orthorhombic hafnium monosilicide (HfSi) [Cmmm] by r2SCAN => lowest optical phonon at the zone centre (negative if imaginary) 93.89 cm⁻¹
BaZnAs [Immm] by r2SCAN => net magnetic moment 0.00 μB/atom
SiO$_2$ in the Theta-1 (TON) structure with 9 CF$_2$ groups at bridging sites by r2SCAN-D4 => stiffness under even strain 49.7 GPa, binding of H2O 31.5 kJ/mol
orthorhombic ordered W$_{0.5}$Mo$_{0.5}$Se$_2$ [Pmma], 2D form, 1 layer by PBE+D3(BJ) => cleavage energy 0.56 J/m2
hexagonal NaSnN [P6$_3$mc] by rev-vdW-DF2 => density 4.90 g/cm³, energy above competing phases 4 meV/atom
monoclinic disodium acetylide (Na$_2$C$_2$) [C2/m] by r2SCAN => net magnetic moment 0.00 μB/atom
LiLa2NiO5 [Ima2] by r2SCAN => formation energy -2.71 eV/atom
tetragonal TiAgAl$_2$ [P4/mmm] by PBE => density of states within about 0.2 eV of the Fermi level 0.495 states/eV per atom, mean Fermi velocity 4.530 10⁵ m/s, Drude plasma energy (mean over directions) 4.285 eV, Drude plasma energy (in the basal plane) 3.891 eV, Drude plasma energy (along c) 4.981 eV, resistivity times mean free path, ρλ (mean over directions) 14.43 10⁻¹⁶ Ω m²
LuScNi2B8 [Amm2] by r2SCAN => bulk modulus 216 GPa
hexagonal ordered LiSr$_{0.5}$Ca$_{1.5}$ [P6/mmm] by r2SCAN => density 1.49 g/cm³, cohesive energy 1.75 eV/atom, states at Fermi level 0.921 per eV per atom
cubic Cd$_3$BeTe$_4$ [P$\bar{4}$3m] by r2SCAN+rVV10 => static dielectric constant 10.3
trigonal ordered Ga$_{0.25}$Al$_{0.75}$Sb [P3m1] by PBEsol => mean electron effective mass 0.07 m_e
Na3VO4 [Pnma], no spin by r2SCAN => density 3.10 g/cm³, cohesive energy 4.73 eV/atom; vs experiment: Na3VO4 (cubic): density = 2.722 g/cm³
ZrSe2S [P21/m] by r2SCAN+rVV10 => density 5.13 g/cm³, energy above competing phases -22 meV/atom, cohesive energy 4.95 eV/atom
B3 beryllium selenide, at 12 GPa by PBEsol (remark: without LO-TO splitting) => highest zone-center phonon frequency 599 cm-1; vs experiment: BeSe (F-43m): highest zone-centre phonon = 501 cm⁻¹ (film, Raman scattering)
LaZnSb [P4/nmm], compare: mixture by LDA => volume in LDA 24.39 Å³ per atom, formation energy in LDA -0.621 eV per atom
Nd1 Sb4 Sn5 [R-3m] by PBEsol => volume 29.5 Å³/atom
Ti3TcN [Pm-3m] by r2SCAN => largest atomic moment 0.52 μB, magnetisation 0.10 T, size of the spin polarisation at Fermi level 23 %, lead of parallel spins over the best other order 6 meV per magnetic atom
orthorhombic KTeO$_3$ [Ima2] by HISS => calculated band gap by HISS 3.23 eV, calculated excess of the least direct gap over the band gap by HISS 0.48 eV
tetragonal ordered W$_{0.5}$Mo$_{0.5}$O$_3$ [P4/mmm] by MACE-MPA-0 (machine-learned potential) => shear modulus (Hill average) 111.2 GPa, Young's modulus (Hill average) 281.6 GPa, elastic constant C11 518.8 GPa, elastic constant C12 42.56 GPa, elastic constant C13 40.71 GPa, elastic constant C33 518.6 GPa
hexagonal KAu$_2$ [P6/mmm] by PBEsol => resistivity times mean free path, ρλ (in the basal plane) 17.59 10⁻¹⁶ Ω m², resistivity times mean free path, ρλ (along c) 97.78 10⁻¹⁶ Ω m²
Cs1 P3 Zn4 [P4/mmm] by HSEsol => formation energy -0.39 eV/atom
tetragonal TcOsAl$_2$ [P4/mmm] by PBEsol => formation energy -0.42 eV/atom
CsSnF5 [C2/m] by r2SCAN => density 4.52 g/cm³